Computed values

hybrid DFT (HSE06) gives a (001)-oriented surface of monoclinic Ga4SiO8 [C2/m, No. 12] (22.6 Å thick film) a theoretical Eg of 2.9 eV. DFT (r2SCAN) gives orthorhombic La4O4(PO4)Cl [Pmn21, No. 31] an energy above hull (E_hull) of 24 meV atom⁻¹, an energy of cohesion of 6.56 eV/atom and a mass density of 5.40 g/cm3. hybrid DFT (HSE06) gives HfPd [Pmma] a theoretical Eg of 0.0 eV. r2SCAN+rVV10 gives tetragonal RbLiBeTe2 [I-4m2, No. 119] an electric field gradient Vzz at Rb of -1.42 ×10²¹ V/m², an asymmetry parameter η of the Rb EFG tensor of 0.00, a Rb quadrupolar coupling constant CQ (absolute value) of 4.58 MHz, a frequency of the uppermost Rb NQR line of 2.29 MHz, an electric field gradient Vzz at Li of -0.032 ×10²¹ V/m² and an asymmetry parameter η of the Li EFG tensor of 0.00. r2SCAN+rVV10 gives non-crystalline Ge8Si12Te80 (at.%) (remark: a learned potential made the glass) an isochoric specific heat capacity from harmonic phonons at 500 K of 0.220 J/(g K) and an isochoric specific heat capacity from harmonic phonons at 600 K of 0.222 J/(g K). r2SCAN+U gives triclinic Mn8PoO16 [P-1, No. 2] a maximum ρλ over the transport axes of 172 ×10⁻¹⁶ Ω m² and a spin polarization of the current of 100 %. hybrid DFT (HSE06) predicts that RbScZnBr4Cl2 [C2] has a theoretical Eg of 4.4 eV. DFT (r2SCAN) gives Na2Ca2(CO3)3 [Amm2] a NN C–O separation of 1.28 Å, a NN Na–O separation of 2.29 Å and a NN Ca–O separation of 2.39 Å. r2SCAN+rVV10 predicts that rhombohedral EuZrSb2 [R-3m, No. 166] has a total magnetic moment per atom of 0.0 μB per atom. Experiment gives ZrO2 (monoclinic, P21/c) a smallest direct gap of 5.3 eV (electron energy loss spectroscopy). Experiment gives ZrO2 (phase not stated) a band gap of 5.8 eV (indirect). hybrid DFT (HSE06) predicts that polar orthorhombic ZrO2 has a theoretical lowest direct bandgap of 5.63 eV and a theoretical E_gap with SO coupling of 5.48 eV. hybrid DFT (HSE06) gives indium substituted for germanium or silicon at the interface of Si0.5Ge0.5 grown on Si(111) (1.95×10¹⁴ atoms/cm²) (remark: the alloy is an ordered stand-in) an interface segregation energy E_seg with respect to bulk Si of -0.28 eV, a dopant energy at the interface relative to that in bulk Si0.5Ge0.5 of 0.02 eV and an impurity energy in bulk Si0.5Ge0.5 relative to bulk silicon of -0.31 eV. DFT (r2SCAN) gives AlSiAs3 [Pnma] a NN Si–As separation of 2.36 Å and a NN Al–As separation of 2.53 Å.